Computed values

KMgCr2F9 in P3m1 by r2SCAN+U => largest atomic magnetic moment 2.40 μ_B, volume magnetization μ$_{0M}$ 0.00 T, energy of the lowest non-ferromagnetic order relative to the ferromagnetic state -22 meV per magnetic atom
BeHfF$_{6}$ in Cmcm by r²SCAN => mean atomic volume 13.8 A^3/atom
K3CrS4 in P-421c by r²SCAN => D$_{calc}$ 2.22 g cm⁻³, energy relative to the most stable decomposition products 65 meV per atom, atomisation energy per atom 3.35 eV atom⁻¹, N(E$_{F}$) 0.39 per eV per atom
GaAl$_{3}$Sb$_{4}$ in P$\bar{4}$m2 by GGA-PBEsol => calculated band gap 0.78 eV
Ti(SeO$_{3}$)$_{2}$ in P$\bar{3}$ by r2SCAN+D4 => mean atomic volume 14.1 A^3/atom [experiment: Ti(SeO3)2 (P21/c): volume 13.75 Å³/atom (diffraction)]
Li2SiTeO6 in P-31c by r2SCAN+rVV10 => D$_{calc}$ 4.38 g cm⁻³, atomisation energy per atom 4.83 eV atom⁻¹
LiCrSn$_{2}$Se$_{6}$ in P$\bar{3}$1m by r2SCAN+rVV10 => D$_{calc}$ 5.36 g cm⁻³, energy relative to the most stable decomposition products 15 meV per atom, atomisation energy per atom 3.56 eV atom⁻¹
Ruddlesden-Popper Sr$_{2}$TiO$_{4}$ in I4/mmm, Bi at the Ti position (Bi$_{\mathrm{Ti}}$), 1 in 5 by SCAN => net μ$_{spin}$ per cell 1 μ_B, highest spin moment of any atom 0.230 μ_B
rock-salt HfC in Fm-3m, +4.5% shear strain between [001] and [110] by r²SCAN => minimum optical phonon frequency ω$_{min}$ at the Γ point (imaginary modes negative) 403.7 cm⁻¹
Pt$_{2}$CuIn in P4/mmm by r²SCAN => formation energy per atom -0.43 eV atom⁻¹
Na$_{3}$ReO$_{5}$ in P3$_{1}$21 by HSE => mean atomic volume 13.4 A^3/atom [experiment: Na3ReO5 (P31): volume 13.39 Å³/atom (diffraction)]
Hf6FeSb2 in P-62m by r²SCAN => formation energy per atom -0.44 eV atom⁻¹